r2SCAN+rVV10 predicts that NaAg2EuTe4 (I4mm) has a formation energy from the elements of -0.8 eV atom⁻¹.
DFT-r2SCAN gives Zn(ClO2)2 (C2) a formation energy from the elements of -0.3 eV atom⁻¹.
DFT-r2SCAN predicts that Gd2Pb (P63/mmc) has a formation energy from the elements of -0.6 eV atom⁻¹.
r2SCAN+rVV10 gives LaRh (P213) a formation energy from the elements of -0.6 eV atom⁻¹. As measured, LaRh (Cmcm) has a formation enthalpy of -113 kJ/mol (298 K, high temperature calorimetry).
DFT-r2SCAN gives ScTiNi2Sn (P4/mbm) a formation energy from the elements of -0.6 eV atom⁻¹.
DFT-r2SCAN gives ThB2P2O10 (P2/c) (spin polarisation off) a formation energy from the elements of -2.8 eV atom⁻¹.
DFT-r2SCAN gives LaZnPO (P4/nmm) a formation energy from the elements of -2.1 eV atom⁻¹.
DFT-PBE gives Pt2SeSTe2 (P3m1) (1 + 1 superlattice) (remark: doubtful: it includes the strain energy of another functional's geometry) a formation energy from the elements of -0.3 eV atom⁻¹.
r2SCAN+rVV10 gives NaZr2Pt3Sb3 (Imm2) a formation energy from the elements of -1.0 eV atom⁻¹.
r2SCAN+rVV10 gives CsFeSbBr6 (P-1) a formation energy from the elements of -1.0 eV atom⁻¹.
r2SCAN+rVV10 predicts that CaI3(SCN) (P21/m) has a formation energy from the elements of -0.6 eV atom⁻¹.
DFT-r2SCAN gives Na5Pt3B (P-62m) a formation energy from the elements of -0.1 eV atom⁻¹.
DFT-r2SCAN gives GdF3 (Fm-3m) a formation energy from the elements of -4.2 eV atom⁻¹. As measured, GdF3 (Pnma) has a formation enthalpy of -1699 kJ/mol (298.15 K, fluorine bomb calorimetry).
DFT-r2SCAN predicts that Sc2WN4 (Fd-3m) has a formation energy from the elements of -1.4 eV atom⁻¹.
PET-MAD-S 1.6 (machine-learned potential) gives GaAl2AsN4 (I-42m) a formation energy from the elements of -0.6 eV atom⁻¹.
DFT-r2SCAN gives LaFeRuGe2 (I-4m2) a formation energy from the elements of -0.6 eV atom⁻¹.